compound  symmetry  theory  result  lab value
orthorhombic Y₅ScAg₆  #65  r²SCAN  formation energy relative to the convex hull 8 meV per atom; cohesive energy of the solid 3.79 eV/atom; density of states at the Fermi level 0.63 per eV per atom; unenhanced Sommerfeld coefficient γ 17.9 mJ/(mol K²); crystal density 6.79 g/cc  -
hexagonal Au₂Ga₂Al  #194  r²SCAN  formation energy relative to the convex hull 23 meV per atom; cohesive energy of the solid 3.50 eV/atom; density of states at the Fermi level 0.25 per eV per atom; unenhanced Sommerfeld coefficient γ 3.00 mJ/(mol K²); crystal density 10.04 g/cc; formation energy with SOC -0.310 eV/atom  -
FrZr2S4  P2/m  r2SCAN+rVV10  formation energy relative to the convex hull 0.0 meV per atom; density of states at the Fermi level 0.37 per eV per atom; unenhanced Sommerfeld coefficient γ 6.16 mJ/(mol K²); crystal density 4.45 g/cc; formation energy with SOC -1.828 eV/atom  -
orthorhombic Mg₄NiIn  #71  r²SCAN  formation energy relative to the convex hull 0.0 meV per atom; cohesive energy of the solid 2.45 eV/atom; density of states at the Fermi level 0.29 per eV per atom; unenhanced Sommerfeld coefficient γ 4.08 mJ/(mol K²); crystal density 3.72 g/cc  -
RaGdB12  P4/mmm  r²SCAN  formation energy relative to the convex hull 2 meV per atom; cohesive energy of the solid 6.15 eV/atom; density of states at the Fermi level 0.09 per eV per atom; unenhanced Sommerfeld coefficient γ 2.8 mJ/(mol K²); crystal density 5.73 g/cc; formation energy with SOC -0.448 eV/atom  -
orthorhombic Ba₃In₅  #63  r²SCAN  formation energy relative to the convex hull 3 meV per atom; cohesive energy of the solid 2.90 eV/atom; density of states at the Fermi level 0.38 per eV per atom; unenhanced Sommerfeld coefficient γ 7.12 mJ/(mol K²); crystal density 5.88 g/cc  -
orthorhombic Li₈La₇Ge₁₀  #65  r²SCAN  formation energy relative to the convex hull 0.0 meV per atom; cohesive energy of the solid 3.95 eV/atom; density of states at the Fermi level 0.18 per eV per atom; unenhanced Sommerfeld coefficient γ 10.5 mJ/(mol K²); crystal density 5.38 g/cc  -
tetragonal Y₂RhGe₂  #127  r²SCAN  formation energy relative to the convex hull 47 meV per atom; cohesive energy of the solid 5.27 eV/atom; density of states at the Fermi level 0.44 per eV per atom; unenhanced Sommerfeld coefficient γ 5.20 mJ/(mol K²); crystal density 7.09 g/cc  -
hexagonal Nb₂RuGa₃  #194  r²SCAN  formation energy relative to the convex hull 43 meV per atom; cohesive energy of the solid 5.03 eV/atom; density of states at the Fermi level 0.69 per eV per atom; unenhanced Sommerfeld coefficient γ 9.78 mJ/(mol K²); crystal density 9.00 g/cc  -
tetragonal Ni₅SiSb  #123  r²SCAN  formation energy relative to the convex hull 60 meV per atom; cohesive energy of the solid 4.62 eV/atom; density of states at the Fermi level 0.45 per eV per atom; unenhanced Sommerfeld coefficient γ 7.49 mJ/(mol K²); crystal density 8.52 g/cc; formation energy with SOC -0.260 eV/atom  -
rhombohedral Sc₃HfAl₈  #160  r²SCAN  formation energy relative to the convex hull 2 meV per atom; cohesive energy of the solid 4.46 eV/atom; density of states at the Fermi level 0.39 per eV per atom; unenhanced Sommerfeld coefficient γ 11.0 mJ/(mol K²); crystal density 4.13 g/cc; formation energy with SOC -0.523 eV/atom  -
Pd6BiSe  R-3m  r²SCAN  formation energy relative to the convex hull 94 meV per atom; cohesive energy of the solid 3.83 eV/atom; density of states at the Fermi level 0.56 per eV per atom; unenhanced Sommerfeld coefficient γ 10.64 mJ/(mol K²); crystal density 11.61 g/cc; formation energy with SOC -0.117 eV/atom  -
orthorhombic Ca₄Ru  #72  r2SCAN+rVV10  formation energy relative to the convex hull 100 meV per atom; cohesive energy of the solid 3.01 eV/atom; density of states at the Fermi level 0.79 per eV per atom; unenhanced Sommerfeld coefficient γ 9.30 mJ/(mol K²); crystal density 2.59 g/cc  -
tetragonal Cr₅As₄  #87  r²SCAN  formation energy relative to the convex hull 86 meV per atom; cohesive energy of the solid 3.49 eV/atom; density of states at the Fermi level 0.40 per eV per atom; unenhanced Sommerfeld coefficient γ 8.55 mJ/(mol K²); crystal density 6.14 g/cc  -
monoclinic Sr₂InN  #11  r2SCAN+rVV10  formation energy relative to the convex hull 81 meV per atom; cohesive energy of the solid 3.45 eV/atom; density of states at the Fermi level 0.26 per eV per atom; unenhanced Sommerfeld coefficient γ 2.44 mJ/(mol K²); crystal density 4.64 g/cc  -
CoPdPt  C2/m  r²SCAN  formation energy relative to the convex hull 36 meV per atom; cohesive energy of the solid 4.90 eV/atom; density of states at the Fermi level 0.78 per eV per atom; unenhanced Sommerfeld coefficient γ 5.52 mJ/(mol K²); crystal density 14.3 g/cc; formation energy with SOC -0.061 eV/atom  -
hexagonal SrPtSb  #187  r2SCAN+rVV10  formation energy relative to the convex hull 6 meV per atom; cohesive energy of the solid 4.68 eV/atom; density of states at the Fermi level 0.45 per eV per atom; unenhanced Sommerfeld coefficient γ 3.18 mJ/(mol K²); crystal density 8.44 g/cc; formation energy with SOC -1.034 eV/atom  -
orthorhombic Nb₁₄PdPt  #65  r²SCAN  formation energy relative to the convex hull 38 meV per atom; cohesive energy of the solid 6.38 eV/atom; density of states at the Fermi level 0.91 per eV per atom; unenhanced Sommerfeld coefficient γ 34.2 mJ/(mol K²); crystal density 9.46 g/cc; formation energy with SOC -0.142 eV/atom  -
tetragonal ZrNbIr₆  #123  r²SCAN  formation energy relative to the convex hull 0.0 meV per atom; cohesive energy of the solid 7.61 eV/atom; density of states at the Fermi level 0.45 per eV per atom; unenhanced Sommerfeld coefficient γ 8.40 mJ/(mol K²); crystal density 18.34 g/cc; formation energy with SOC -0.743 eV/atom  -
orthorhombic V₁₂Ge₃As  #47  r²SCAN  formation energy relative to the convex hull 1 meV per atom; cohesive energy of the solid 4.83 eV/atom; density of states at the Fermi level 1.30 per eV per atom; unenhanced Sommerfeld coefficient γ 49.1 mJ/(mol K²); crystal density 7.10 g/cc  -
orthorhombic NiRh₅Zn₆  #71  r²SCAN  formation energy relative to the convex hull 0.0 meV per atom; cohesive energy of the solid 3.80 eV/atom; density of states at the Fermi level 0.44 per eV per atom; unenhanced Sommerfeld coefficient γ 12.6 mJ/(mol K²); crystal density 10.24 g/cc  -
tetragonal Zr₅Co₄Zn  #123  r²SCAN  formation energy relative to the convex hull 7 meV per atom; cohesive energy of the solid 5.19 eV/atom; density of states at the Fermi level 0.44 per eV per atom; unenhanced Sommerfeld coefficient γ 10.4 mJ/(mol K²); crystal density 7.43 g/cc  -
monoclinic PtAl₃  #11  r²SCAN  formation energy relative to the convex hull 57 meV per atom; cohesive energy of the solid 4.79 eV/atom; density of states at the Fermi level 0.24 per eV per atom; unenhanced Sommerfeld coefficient γ 2.24 mJ/(mol K²); crystal density 7.03 g/cc; formation energy with SOC -0.672 eV/atom  -
SrCoO3  Cmc21  r2SCAN+U  formation energy relative to the convex hull 56 meV per atom; density of states at the Fermi level 0.10 per eV per atom; unenhanced Sommerfeld coefficient γ 1.15 mJ/(mol K²); crystal density 5.66 g/cc  SrCoO3 (Pm-3m): Sommerfeld coefficient = 45.7 mJ/(mol K²) (from the heat capacity, on a polycrystal); SrCoO3 (perovskite, Pm-3m): density = 5.605 g/cm³ (from unit-cell volume)